## Heusler InAu2Ce
r2SCAN meta-GGA results
volume: 23 Å^3/atom
lab value: volume 22.28 Å³/atom (diffraction)

## BiI3O9 [R-3, #148]
r2SCAN+rVV10 results
volume: 16 Å^3/atom
lab value: BiI3O9 (P21/c): volume 15.37 Å³/atom (diffraction)

## CuNaO2 [P4/mmm, #123]
DFT (PBE) results
volume: 12 Å^3/atom
lab value: CuNaO2 (C2/m): volume 11.44 Å³/atom (diffraction)

## LuLiCs2Sb2 [P-4m2, #115]
r2SCAN meta-GGA results
volume: 38 Å^3/atom